Calculated properties

Os5Re4Zr3 [P3m1, #156] by r2SCAN => magnetic moment 0.00 μB/atom
AgBiS2 [R-3m] by r2SCAN+rVV10, averaged at 300 K => mean hole effective mass mh* 0.32 m_e
GeSb2S2Te2 [R3m], sheet, 2 layers by optB88-vdW => cleavage energy 0.86 J/m^2
Cu2RbSi [R-3m, #166] by PBEsol => electrical resistivity of a square nanowire 8 nm wide at room temperature 20.5 uOhm cm
cubic Laves phase yttrium dialuminide by MS2 => calculated band gap Eg 0.00 eV [observed: band gap 0 eV (a metal, no gap)]
LuSbO4 [I4_1/a, #88] by r2SCAN, averaged at 300 K => mean hole effective mass mh* 5.54 m_e
BaNaPo3 [Cmcm, #63], treated as non-magnetic by r2SCAN+rVV10 => density 6.42 g/cm3, atomisation energy per atom 3.10 eV/atom, electronic DOS g(EF) 0.319 per eV per atom
AlZn2Li [Pmmn, #59] by PBEsol with the coupling to phonons => linear specific heat coefficient 2.09 mJ/(mol K²)